Calculated properties

In experiments on AuLu (Pm-3m), the volume is 21.35 Å³/atom (diffraction). Within r2SCAN meta-GGA, B2 AuLu is found to have a volume of 21.5 Å³ per atom.
BiNa2Cs (space group Pmmn) (external pressure of 6 GPa) was studied in PET-OMAD-S (machine-learned potential), where its volume equals 26.7 Å³ per atom.
ordered CsHg0.5Cd0.5F3 (space group Fm-3m) was studied in r2SCAN meta-GGA, where its volume equals 18.6 Å³ per atom.
Rh3GaTe (space group P4/nmm) was studied in r2SCAN meta-GGA, where its volume equals 16.5 Å³ per atom.
Within DFT-LDA, InSbS2 (space group R3m) is found to have a volume of 24.1 Å³ per atom.
Within r2SCAN meta-GGA, VRh2Pt (space group P4/mmm) is found to have a volume of 13.8 Å³ per atom.
Within r2SCAN meta-GGA, MnCoNi4 (space group Pmm2) is found to have a volume of 11.1 Å³ per atom.
ordered Ta0.5Nb1.5Au (space group Amm2) was studied in r2SCAN meta-GGA, where its volume equals 17.6 Å³ per atom.
Ac3Cu2AmO8 (space group P4mm) was studied in r2SCAN meta-GGA, where its volume equals 14.9 Å³ per atom.
Within HSE06 hybrid DFT, Cu3Ni6RuCo5 (space group P31m) (remark: doubtful) is found to have a volume of 12.0 Å³ per atom.
MgCaSe2 (space group R3m) was studied in r2SCAN meta-GGA, where its volume equals 23.4 Å³ per atom.
When CO2 (Pa-3) is measured, the volume is 14.82 Å³/atom (150 K, diffraction). Within GGA-PBEsol, CO2 (space group Pna21) is found to have a volume of 7.6 Å³ per atom.